CaRh2Si2 [I4/mmm] | PBEsol, harmonic | top-to-bottom frequency ratio of the lowest-lying gap in the PBEsol phonon spectrum (1 when there is no gap) 1.47 | PBEsol zero-point energy 44.5 meV atom⁻¹ | vibrational entropy at 298 K (PBEsol) 126.0 J/(mol K)
Hf3CuAu2Al3 [P-62m], element: Au | PBEsol, harmonic | top-to-bottom frequency ratio of the lowest-lying gap in the PBEsol phonon spectrum (1 when there is no gap) 1.23 | PBEsol zero-point energy 30.7 meV atom⁻¹ | vibrational entropy at 298 K (PBEsol) 314.1 J/(mol K) | normalized first moment of the Au partial phonon DOS (PBEsol) 106 cm^-1 | PBEsol average force constant of gold 147 N/m | DFT-PBEsol per-axis ⟨u²⟩^(1/2) of Au at T = 0 K 0.030 Å
In4Sb3Te [P-43m] | PBEsol, harmonic | top-to-bottom frequency ratio of the lowest-lying gap in the PBEsol phonon spectrum (1 when there is no gap) 1 | PBEsol zero-point energy 18.9 meV atom⁻¹ | vibrational entropy at 298 K (PBEsol) 383.2 J/(mol K)
RbCoO2 [Cmcm] | PBEsol, harmonic | top-to-bottom frequency ratio of the lowest-lying gap in the PBEsol phonon spectrum (1 when there is no gap) 1.18 | PBEsol zero-point energy 53.3 meV atom⁻¹ | vibrational entropy at 298 K (PBEsol) 116.0 J/(mol K)
rock-salt NiO | PBEsol, harmonic | top-to-bottom frequency ratio of the lowest-lying gap in the PBEsol phonon spectrum (1 when there is no gap) 1 | PBEsol zero-point energy 52.1 meV atom⁻¹ | vibrational entropy at 298 K (PBEsol) 42.6 J/(mol K) | isochoric heat capacity at T = 298 K from harmonic lattice dynamics (DFT-PBEsol) 42.4 J/(mol K) [measured: standard entropy = 38 J/(mol K) (298.15 K, evaluated compilation), heat capacity = 10.6 cal/(mol K) (298 K)]
Ba2Eu2P2O [I4/mmm] | PBEsol, harmonic | top-to-bottom frequency ratio of the lowest-lying gap in the PBEsol phonon spectrum (1 when there is no gap) 1.43 | PBEsol zero-point energy 26.6 meV atom⁻¹ | vibrational entropy at 298 K (PBEsol) 279.3 J/(mol K) | isochoric heat capacity at T = 298 K from harmonic lattice dynamics (DFT-PBEsol) 165.9 J/(mol K)
rhombohedral BiAlO3 [R3c], element: Bi | PBEsol, harmonic | top-to-bottom frequency ratio of the lowest-lying gap in the PBEsol phonon spectrum (1 when there is no gap) 1.09 | PBEsol zero-point energy 64.9 meV atom⁻¹ | vibrational entropy at 298 K (PBEsol) 102.0 J/(mol K) | normalized first moment of the Bi partial phonon DOS (PBEsol) 98 cm^-1 | PBEsol average force constant of bismuth 176 N/m | DFT-PBEsol per-axis ⟨u²⟩^(1/2) of Bi at T = 0 K 0.0316 Å
RbCu2Si [R-3m] | PBEsol, harmonic | top-to-bottom frequency ratio of the lowest-lying gap in the PBEsol phonon spectrum (1 when there is no gap) 1.28 | PBEsol zero-point energy 29.8 meV atom⁻¹ | vibrational entropy at 298 K (PBEsol) 152.4 J/(mol K)
TlAcTe2 [R-3m] | PBEsol, harmonic | top-to-bottom frequency ratio of the lowest-lying gap in the PBEsol phonon spectrum (1 when there is no gap) 1.11 | PBEsol zero-point energy 13.2 meV atom⁻¹ | vibrational entropy at 298 K (PBEsol) 216.8 J/(mol K) | isochoric heat capacity at T = 298 K from harmonic lattice dynamics (DFT-PBEsol) 98.8 J/(mol K)
Li3Be4Si4 [I4/mmm], element: Li | PBEsol, harmonic | top-to-bottom frequency ratio of the lowest-lying gap in the PBEsol phonon spectrum (1 when there is no gap) 1.03 | PBEsol zero-point energy 59.8 meV atom⁻¹ | vibrational entropy at 298 K (PBEsol) 217 J/(mol K) | normalized first moment of the Li partial phonon DOS (PBEsol) 274 cm^-1 | PBEsol average force constant of lithium 33 N/m | DFT-PBEsol per-axis ⟨u²⟩^(1/2) of Li at T = 0 K 0.1026 Å
LiBeSb [F-43m], element: Sb | PBEsol, harmonic | top-to-bottom frequency ratio of the lowest-lying gap in the PBEsol phonon spectrum (1 when there is no gap) 1.71 | PBEsol zero-point energy 53.9 meV atom⁻¹ | vibrational entropy at 298 K (PBEsol) 69.3 J/(mol K) | normalized first moment of the Sb partial phonon DOS (PBEsol) 123 cm^-1 | PBEsol average force constant of antimony 133 N/m | DFT-PBEsol per-axis ⟨u²⟩^(1/2) of Sb at T = 0 K 0.0356 Å
Li2SiF6 [P42/m] | PBEsol, harmonic | top-to-bottom frequency ratio of the lowest-lying gap in the PBEsol phonon spectrum (1 when there is no gap) 1.13 | PBEsol zero-point energy 67.7 meV atom⁻¹ | vibrational entropy at 298 K (PBEsol) 181.8 J/(mol K)
Ra2SrF6 [Immm] | PBEsol, harmonic | top-to-bottom frequency ratio of the lowest-lying gap in the PBEsol phonon spectrum (1 when there is no gap) 1.11 | PBEsol zero-point energy 32.7 meV atom⁻¹ | vibrational entropy at 298 K (PBEsol) 297.0 J/(mol K)
LiLaSe2 [I41/amd], element: Li | PBEsol, harmonic | top-to-bottom frequency ratio of the lowest-lying gap in the PBEsol phonon spectrum (1 when there is no gap) 1 | PBEsol zero-point energy 22.3 meV atom⁻¹ | vibrational entropy at 298 K (PBEsol) 167.2 J/(mol K) | isochoric heat capacity at T = 298 K from harmonic lattice dynamics (DFT-PBEsol) 96.4 J/(mol K) | normalized first moment of the Li partial phonon DOS (PBEsol) 144 cm^-1 | DFT-PBEsol per-axis ⟨u²⟩^(1/2) of Li at T = 298 K 0.260 Å
Cs2AgTeCl [P-6m2], element: Ag | PBEsol, harmonic | top-to-bottom frequency ratio of the lowest-lying gap in the PBEsol phonon spectrum (1 when there is no gap) 1 | PBEsol zero-point energy 14.2 meV atom⁻¹ | vibrational entropy at 298 K (PBEsol) 264.5 J/(mol K) | isochoric heat capacity at T = 298 K from harmonic lattice dynamics (DFT-PBEsol) 123.0 J/(mol K) | normalized first moment of the Ag partial phonon DOS (PBEsol) 84 cm^-1 | DFT-PBEsol per-axis ⟨u²⟩^(1/2) of Ag at T = 298 K 0.143 Å
LiUO2(BO3) [P1] | PBEsol, harmonic | top-to-bottom frequency ratio of the lowest-lying gap in the PBEsol phonon spectrum (1 when there is no gap) 1.17 | PBEsol zero-point energy 82.5 meV atom⁻¹ | vibrational entropy at 298 K (PBEsol) 154.4 J/(mol K)
K2ZrO3 [C2/m] | PBEsol, harmonic | top-to-bottom frequency ratio of the lowest-lying gap in the PBEsol phonon spectrum (1 when there is no gap) 1 | PBEsol zero-point energy 51.0 meV atom⁻¹ | vibrational entropy at 298 K (PBEsol) 145.8 J/(mol K) | isochoric heat capacity at T = 298 K from harmonic lattice dynamics (DFT-PBEsol) 126.6 J/(mol K)
LiBO2 [P21/c] | PBEsol, harmonic | top-to-bottom frequency ratio of the lowest-lying gap in the PBEsol phonon spectrum (1 when there is no gap) 1.07 | PBEsol zero-point energy 108.4 meV atom⁻¹ | vibrational entropy at 298 K (PBEsol) 52.4 J/(mol K) | isochoric heat capacity at T = 298 K from harmonic lattice dynamics (DFT-PBEsol) 58.8 J/(mol K) [measured: standard entropy = 51.7 J/(mol K) (monoclinic, 298 K), heat capacity = 59.8 J/(mol K) (298.15 K)]
Cs2PdI6 [Fm-3m], element: Cs | PBEsol, harmonic | top-to-bottom frequency ratio of the lowest-lying gap in the PBEsol phonon spectrum (1 when there is no gap) 1.18 | PBEsol zero-point energy 13.7 meV atom⁻¹ | vibrational entropy at 298 K (PBEsol) 502.2 J/(mol K) | isochoric heat capacity at T = 298 K from harmonic lattice dynamics (DFT-PBEsol) 221.4 J/(mol K) | normalized first moment of the Cs partial phonon DOS (PBEsol) 48 cm^-1 | DFT-PBEsol per-axis ⟨u²⟩^(1/2) of Cs at T = 298 K 0.192 Å
ScAuGe [F-43m], element: Au | PBEsol, harmonic | top-to-bottom frequency ratio of the lowest-lying gap in the PBEsol phonon spectrum (1 when there is no gap) 1.25 | PBEsol zero-point energy 30.1 meV atom⁻¹ | vibrational entropy at 298 K (PBEsol) 104.4 J/(mol K) | normalized first moment of the Au partial phonon DOS (PBEsol) 100 cm^-1 | PBEsol average force constant of gold 149 N/m | DFT-PBEsol per-axis ⟨u²⟩^(1/2) of Au at T = 0 K 0.0324 Å
BaHoNi2O5 [P4/mmm] | PBEsol, harmonic | top-to-bottom frequency ratio of the lowest-lying gap in the PBEsol phonon spectrum (1 when there is no gap) 1 | PBEsol zero-point energy 54.2 meV atom⁻¹ | vibrational entropy at 298 K (PBEsol) 203.4 J/(mol K)
Tl2ThF6 [P-62m] | PBEsol, harmonic | top-to-bottom frequency ratio of the lowest-lying gap in the PBEsol phonon spectrum (1 when there is no gap) 1.07 | PBEsol zero-point energy 33.4 meV atom⁻¹ | vibrational entropy at 298 K (PBEsol) 332.1 J/(mol K) | isochoric heat capacity at T = 298 K from harmonic lattice dynamics (DFT-PBEsol) 207.0 J/(mol K)
BiZnO2I [P4mm] | PBEsol, harmonic | top-to-bottom frequency ratio of the lowest-lying gap in the PBEsol phonon spectrum (1 when there is no gap) 1 | PBEsol zero-point energy 40.3 meV atom⁻¹ | vibrational entropy at 298 K (PBEsol) 161.0 J/(mol K) | isochoric heat capacity at T = 298 K from harmonic lattice dynamics (DFT-PBEsol) 110.5 J/(mol K)
KNbO3 [Pnma] | PBEsol, harmonic | top-to-bottom frequency ratio of the lowest-lying gap in the PBEsol phonon spectrum (1 when there is no gap) 1.07 | PBEsol zero-point energy 59.0 meV atom⁻¹ | vibrational entropy at 298 K (PBEsol) 106.5 J/(mol K)